| Crystal | Symmetry | Case | Method | Remark | Result | lab value |
|---|---|---|---|---|---|---|
| OsBeSi | I4mm, No. 107 | temperature: 300 | Boltzmann equation in r2SCAN+rVV10 | - | mean phonon thermal conductivity κ_ph at room temperature calculated using r2SCAN with van der Waals corrections 31.4 W/m-K; lattice thermal conductivity along the least conductive direction at room temperature (BTE, r2SCAN) 30.85 W/m-K; κ_L,max/κ_L,min at room temperature (r2SCAN, BTE) 1.03; mean relative spectral width of the phonon modes at room temperature from Boltzmann transport theory at the r²SCAN level 0.65 %; Wigner coherence term as a fraction of the total lattice thermal conductivity at room temperature (r2SCAN, Boltzmann transport) 0.15 % | - |
| Ta₄Al₃ | P6/mmm, No. 191 | - | r²SCAN | - | shear modulus G 97.9 GPa; Young's modulus of elasticity 249 GPa; Poisson's ratio (μ) 0.27; ρ 11.5 g/cm³; bulk modulus B 183 GPa; elastic anisotropy index Aᵁ 0.21 | - |
| Pt₅Ag₃ | Amm2, No. 38 | - | r²SCAN | - | Pt–Ag nearest-neighbor distance 2.73 Å; distance between nearest platinum atoms 2.74 Å; distance between nearest silver atoms 2.78 Å | - |
| Rb₃AgU₂Se₆ | C2/m, No. 12 | - | r2SCAN+rVV10 | - | rubidium 4p occupation number per atom 6.0; occupied Rb 4p band center relative to the Fermi level -11.74 eV; silver 4d occupation number per atom 9.9; occupied Ag 4d band center relative to the Fermi level -3.63 eV; uranium 6d occupation number per atom 2.4; uranium 5f occupation number per atom 2.9 | - |
| CsDyS₂ | R3̄m, No. 166 | at 300 kelvin | r2SCAN+rVV10 | - | cubic-to-harmonic force ratio in percent at classical thermal displacements 20; percentage contribution of four-phonon processes to the scattering of heat-carrying phonons 13; off-diagonal contribution to lattice thermal conductivity in percent 2 | - |
| KSmPdO₃ | C2/m, No. 12 | (1 0 0) surface plane, 6.3 Å thick | HSE | - | calculated energy band gap 2.4 eV | - |
| Sr₂Ir₄SnSb₃ | P4̄m2, No. 115 | - | r²SCAN | - | ε_2 at 0.5 eV excluding the intraband (Drude) term 59; ε_2 at 0.75 eV excluding the intraband (Drude) term 54; ε_2 at 1 eV excluding the intraband (Drude) term 32; ε_2 at 1.25 eV excluding the intraband (Drude) term 28; ε_2 at 1.5 eV excluding the intraband (Drude) term 20; ε_2 at 2 eV excluding the intraband (Drude) term 12 | - |
| FePt₂ | I4/mmm, No. 139 | - | r²SCAN | - | average interband contribution to Im(ε) in the 800–2500 nm range 36 | - |
| BaBiMnFeO₅ | P4/nmm, No. 129 | - | r²SCAN | - | ρ 7.33 g/cm³; cohesive energy (E_coh) 4.89 eV atom⁻¹ | - |
| La5Zn2N2 | Ima2 | - | r2SCAN+rVV10 | - | bulk resistivity times mean free path along the axis where the product is largest 84.5 ×10⁻¹⁶ Ω m² | - |
| PdCu₄Ag | Cmmm, No. 65 | - | r²SCAN | - | reflectance (λ = 450 nm) 57 %; reflectance (λ = 550 nm) 63 %; reflectance (λ = 633 nm) 66 %; reflectance (λ = 650 nm) 67 % | - |
| BaPr2Sc2O7 | P42/mnm | F on O's site, site 8j at 0.31 0.31 0.29 | r2SCAN with HSE06 band edges | further charges may be stable; 4f levels left out | transition level ε(+1/−1) measured from the VBM 4.70 eV; transition level ε(+1/−1) measured down from the CBM 0.48 eV | - |
| D03 triiron aluminide | - | - | GGA-PBEsol | - | average DOS within approximately ±0.4 eV of the Fermi level 1.050 states/eV per atom; spin polarisation in the vicinity of the Fermi level -17.66 %; largest local magnetic moment (spin contribution) 2.343 Bohr magnetons | ordered moment = 1.46 μB (D03, for Fe, Fe1 site) |
| RbMn(SO₄)₂ | C2/m, No. 12 | - | r2SCAN+U | - | magnitude of C_Q(Mn) 44.9 MHz; highest zero-field quadrupole resonance frequency of the Mn nuclei 13.4 MHz; electric field gradient (EFG) V_zz at sulfur nuclei -3.32 ×10²¹ V/m²; asymmetry parameter η of the S EFG tensor 0.53; magnitude of C_Q(S) 5.56 MHz; highest zero-field quadrupole resonance frequency of the S nuclei 2.91 MHz | - |
| ordered Sn₀.₇₅Si₀.₂₅ | I4̄2d, No. 122 | - | GGA-PBEsol | doubtful: the k-mesh, or the interpolation on it, may be too coarse | average DOS within approximately ±0.2 eV of the Fermi level 0.501 states/eV per atom | - |
| Cu₂Te₂Se | C2/m, No. 12 | - | HSE | - | average DOS within approximately ±0.2 eV of the Fermi level 0.414 states/eV per atom | - |
| β-RbCuC₂ | - | - | r²SCAN | - | cell volume per atom 25 Å3/atom | volume = 24.47 Å³/atom (diffraction) |
| Sc₈As₄PS₃ | R3̄m, No. 166 | - | r²SCAN | - | real part ε_1 of the complex permittivity for 633 nm light 7.1; imaginary permittivity ε″ at 633 nm 7.0 | - |
| MgGaBr₃ | Pnma, No. 62 | - | r2SCAN+SOC | - | valence-band spin splitting 0.00 meV; valence-band spin-splitting coefficient α 0.00 eV Å; spin-orbit-induced spin splitting in the conduction band 0.00 meV; conduction-band spin-splitting coefficient α 0.00 eV Å | - |
| Y2Co(SO4)2(TeO3)2 | P-1 | at 300 K | r2SCAN+U | - | median group velocity of heat-carrying phonons 2.3 km s⁻¹; τ_median of heat-conducting phonons 6.1 ps | - |
| CrTe₂ (chromium ditelluride) | Pnnm, No. 58 | (001) in-plane biaxial strain of +1% | r²SCAN | not the ground state | cell volume per atom 26 Å3/atom | - |
| Mg₂Ir₅ZnSi₂ | P4/mbm, No. 127 | - | r²SCAN | - | shear modulus G 72.8 GPa; Young's modulus of elasticity 195 GPa; Poisson's ratio (μ) 0.34; ρ 12.8 g/cm³; bulk modulus B 203 GPa; elastic anisotropy index Aᵁ 1.8 | - |
| TiV3Zn2C2 | P3m1 | - | r²SCAN | - | real part ε_1 of the complex permittivity for 633 nm light 3.0; imaginary permittivity ε″ at 633 nm 22 | - |
| Cu₂CdGeSe₂S₂ | C2, No. 5 | Co at the Cu position | r2SCAN with HSE06 band edges | further charges may be stable | PL FWHM (300 K, hole capture, initial charge 0) 0.22 eV | - |